BaBiO₃ (R3, #146) | HSE06 (remark: without LO-TO splitting) | ω_max(Γ) 579 cm^-1 [experiment: BaBiO3 (monoclinic distorted perovskite, C2/m): highest zone-centre phonon = 570 cm⁻¹ (Raman scattering)]
Hf₆GaPb (Fm3̄m, #225) | r2SCAN | total magnetic moment per atom 0.00 μ_B/atom